DFT results

Sc4Hf2Tc3Al3 in P4/mmm by r²SCAN => magnetization M 0.00 μB/atom
Heusler Co₂MnGa, ε_[110] = +0.8%, uniaxial by optB86b-vdW => magnetization M 1.02 μB/atom [lab value: unstrained Co2MnGa (L21 full Heusler (Cu2MnAl type), Fm-3m): saturation moment per atom 1.012 μB (magnetometry)]
MgMn3C in P4mm by r²SCAN => magnetization M 0.00 μB/atom
Mn2OSe in Fdd2 by r²SCAN => magnetization M 0.00 μB/atom
La₃Co₇B₂ in C2/m, no. 12 by r²SCAN => magnetization M 0.29 μB/atom
Zn₂O in P6₃mc, no. 186 by r²SCAN => magnetization M 0.00 μB/atom
BiCrPoO₆ in P3̄1c, no. 163 by r²SCAN => magnetization M 0.00 μB/atom
LiGaSi2O6 in C2/c by HSE => magnetization M 0.00 μB/atom
NbP in P6̄m2, no. 187 by r²SCAN => magnetization M 0.00 μB/atom
Cs₂KMoBr₄F₂ in I4/mmm, no. 139 by HSE => magnetization M 0.30 μB/atom
Mg₃Ag₆Ga in P2₁/m, no. 11 by r²SCAN => magnetization M 0.00 μB/atom
LiPdAlF₆ in P3̄1c, no. 163 by r²SCAN => magnetization M 0.00 μB/atom
Mn₄CrS₈ in R3̄m, no. 166 by r²SCAN => magnetization M 1.38 μB/atom
Eu2O2Se in P-3m1, -3% uniaxial strain along [11-20], other dimensions held by r²SCAN => magnetization M 2.40 μB/atom
Zr3SnO8 in I-42m by r²SCAN+rVV10 => magnetization M 0.00 μB/atom
Ni2P in P-62m by BEEF-vdW => magnetization M 0.00 μB/atom
TaMnCo₂ in Fm3̄m, no. 225 by HSE => magnetization M 1.51 μB/atom
Co₂Al₃ in I4/mmm, no. 139 by AM05+SOC => magnetization M 0.19 μB/atom
CsCl-type LaCd in Pm-3m by r²SCAN => magnetization M 0.23 μB/atom
Nb₃AtBr₇ in P3m1, no. 156 by r²SCAN+rVV10 => magnetization M 0.00 μB/atom
PaB₂C in Pmma, no. 51 by r²SCAN => magnetization M 0.00 μB/atom
UPuO₄ in R3̄m, no. 166 by r²SCAN+U => magnetization M 1.00 μB/atom
Co₂Au₂Se₅ in C2/m, no. 12 by r²SCAN+rVV10 => magnetization M 0.00 μB/atom
CaEuAu₂In₄ in Amm2, no. 38 by r²SCAN => magnetization M 0.00 μB/atom